| compound | space group | system | method | remark | result | measured |
|---|---|---|---|---|---|---|
| As3Ca2Pd6 | P-62m | - | r2SCAN meta-GGA | - | C11 156 GPa; C12 90.9 GPa; C13 76.5 GPa; C33 164 GPa; C44 33.1 GPa | - |
| barium yttrium tantalate (Ba2YTaO6) | I4/m | K atom occupying a Ba lattice site, under the most favorable growth conditions for the defect | r2SCAN with HSE06 band edges | - | energy of formation for net charge +1 with the electron chemical potential at the VBM 0.95 eV; energy of formation for net charge 0 with the electron chemical potential at the VBM 1.18 eV; energy of formation for net charge -1 with the electron chemical potential at the VBM 1.89 eV | - |
| monoclinic InVO4 | C2/m | - | r2SCAN meta-GGA | - | number of 2p electrons per oxygen atom in filled states 4.8; centroid of the occupied O 2p PDOS (E_VBM = 0) -2.13 eV | - |
| CaGa2Pd2Sr | P-3m1 | - | r2SCAN meta-GGA | metallic, and in good metals electrons carry most of the heat | B/G ratio 3.68; longitudinal sound velocity vL 3.54 km s⁻¹; vt 1.58 km s⁻¹; Debye-averaged speed of sound 1.79 km s⁻¹; Debye temperature (ΘD) 187 K; glass limit of κ_lat 0.46 W/m-K | - |
| magnesium orthogermanate (Mg2GeO4) | Cmc21 | - | r2SCAN meta-GGA | - | conduction-band effective mass 0.35 m0 | - |
| OSeZn2 | I-42d | - | r2SCAN + SOC | The undoped crystal's own electrons and holes change the coefficient by 10 μV/K or more up to 10¹⁸ per cm³ at 900 K, and the second set's often at heavier doping and lower temperature too. Those values hang on the gap, and on giving electrons and holes the same relaxation time. r2SCAN usually makes a gap too narrow. HSE06 gives these bands a gap of 1.80 eV | intrinsic Seebeck coefficient at 900 K with DOS scattering -561 μV K⁻¹ | - |
| LiPtTlZr | F-43m | - | HSE06 hybrid DFT | - | theoretical direct band gap 2.08 eV; theoretical E_gap with SO coupling 1.31 eV; theoretical smallest direct gap including spin–orbit coupling (SOC) 2.05 eV | - |
| Mg14ZnCoO16 | P4/mmm | at 300 K | r2SCAN+U | - | third- to second-order force ratio F3/F2 in percent at classical thermal displacements 13; percentage contribution of four-phonon processes to the scattering of heat-carrying phonons 6 | - |
| beryllium telluride (BeTe) | P42/mnm | uniaxial strain ε = -2% along [110] | r2SCAN+D4 | without LO-TO splitting | highest optical phonon frequency at Γ 512 cm^-1 | BeTe (F-43m): highest zone-centre phonon = 461 cm⁻¹ (film, Raman scattering) |
| CaHfN2O8 | P-3 | cell parameters taken from SrHfN2O8 | HSE06+BSE | - | binding energy of the lowest zero-momentum exciton 1.181 eV; lowest bright exciton energy 4.689 eV; RI at 589 nm (incl. excitons) 1.916 | - |
| LaHfNi10 | Pmmm | - | r2SCAN meta-GGA | - | saturation magnetization 0.24 T; spin polarisation at the Fermi level -51 % | - |
| FeInY | C2/m | under 8 GPa pressure | DFT (PBEsol) | - | d_max from In to its first coordination shell 2.655 angstrom; change in cell volume -7.586 % | - |
| As2La2O2PdTi | P-4m2 | - | r2SCAN meta-GGA | - | E above hull 0.0 meV atom⁻¹; atomization energy per atom 5.79 eV atom⁻¹; calculated density 6.65 g/cc | - |
| Rb2K2OI2 | I4/mmm | O vacancy, in the growth that favours it most | r2SCAN+rVV10 with HSE06 band edges | further charges may be stable | energy of formation for net charge +2 with the electron chemical potential at the VBM -1.60 eV; energy of formation for net charge +1 with the electron chemical potential at the VBM -1.15 eV; energy of formation for net charge 0 with the electron chemical potential at the VBM 1.00 eV | - |
| Sr2LaV3O9 | C2/m | - | r2SCAN+U | - | electron density-of-states effective mass 3.4 m0; conduction band effective density of states Nc at 300 K 1.6e+20 cm⁻³; spacing of the two lowest conduction bands in the spin channel of the CBM 0.01 eV; hole effective mass mp* 2.1 m0; density of states effective mass of holes 9.6 m0; hole effective density of states (Nv) at 300 K 7.4e+20 cm⁻³ | - |
| Au2CrPd9 | I4/mmm | ordered, space group I4/mmm, 67% unlike pairs | mBEEF | - | theoretical band gap 0.0 eV | - |
| MgPt4Sc2Y | R-3m | - | r2SCAN meta-GGA | - | R at λ = 450 nm 43 %; R at λ = 550 nm 57 %; R at λ = 633 nm 62 %; R at λ = 650 nm 64 % | - |
| r-boron monosulfide | R-3m | - | rev-vdW-DF2 | - | structural energy difference relative to the R3m form -6.97 meV atom⁻¹ | - |
| Al2Mg3Se6 | R3 | neutral interstitial Al, 33-atom supercell | r2SCAN meta-GGA | doubtful: the moment doesn't fit the electron count, so bands are partly filled on this k-mesh | theoretical max. energy gap near EF 0.849 eV; theoretical gap between the highest occupied and lowest unoccupied levels 0.000 eV | - |
| AlIn2Y6 | P-62m | - | r2SCAN meta-GGA | - | indium site moment -0.06 μ_B; aluminum site moment -0.03 μ_B | - |
| Al4LaW2 | I4/mmm | - | OFR2 | - | electronic density of states near the Fermi level (within about 0.2 eV) 0.513 states/eV per atom | - |
| BeMg2SeTe2 | Cm | - | PET-MAD-S 1.6 (machine-learned potential) | - | bulk modulus K 42 GPa | - |
| Ruddlesden–Popper O7Sr3Ti2 | I4/mmm | O vacancy, 2b site (0, 0, 0.5), under growth conditions most favorable to the defect | r2SCAN with HSE06 band edges | further charges may be stable; Its formation energy is below zero at every Fermi level, so either the crystal takes up this defect in bulk, or a competing phase that would limit it isn't listed | formation energy with the Fermi level at midgap -3.54 eV | - |
| C5H4N2O4Zn | P21/c | - | r2SCAN+rVV10 | - | E above hull 146 meV atom⁻¹; atomization energy per atom 5.06 eV atom⁻¹; calculated density 2.34 g/cc | - |
| HgB2S2 | P-3m1 | - | r2SCAN meta-GGA | - | E_f -0.3 eV atom⁻¹ | - |
| CaC2-type LuC2 | I4/mmm | - | DFT (PBEsol) | - | E_f -0.2 eV atom⁻¹ | formation enthalpy = -117 kJ/mol (298 K) |
| AlCuSSe | Pc | ordered, space group P1, 50% unlike pairs | HSE06 hybrid DFT | - | E_f -0.9 eV atom⁻¹ | - |
| AgInP2Se6 | P-31c | self-trapped hole (STH) | r2SCAN+rVV10 | - | energy gain of the trapped state over the delocalized state 0.06 eV; level position above the VBM 0.32 eV; lattice deformation energy 0.26 eV | - |
| Ag2S3Si | Cmc21 | (100) surface plane | r2SCAN meta-GGA | - | surface formation energy 0.2 J/m2 | - |
| CuNdS2 | P21/c | Mg atom occupying a Cu lattice site | r2SCAN with HSE06 band edges | 4f levels left out | donor level (+1/0) above Ev 2.05 eV; donor level (+1/0) below Ec 0.02 eV | - |
| C8H8CoN4O2S2 | P21/c | - | r2SCAN+rVV10 | - | magnitude of the O quadrupole coupling constant 15.7 MHz; highest nuclear quadrupole resonance frequency of oxygen 4.48 MHz; sulfur electric field gradient (Vzz) 21.0 ×10²¹ V/m²; asymmetry parameter of the electric field gradient at S 0.23; magnitude of the S quadrupole coupling constant 35.2 MHz; highest nuclear quadrupole resonance frequency of sulfur 17.8 MHz | - |
| KPrS4Si | P21 | - | r2SCAN and r2SCAN+rVV10 | signs depend on the cell's orientation | r32^el 0.38 pm/V; r12^el 0.29 pm/V; r52^el -0.09 pm/V; r22^el -0.39 pm/V; r43^el 0.31 pm/V; r61^el 0.31 pm/V | - |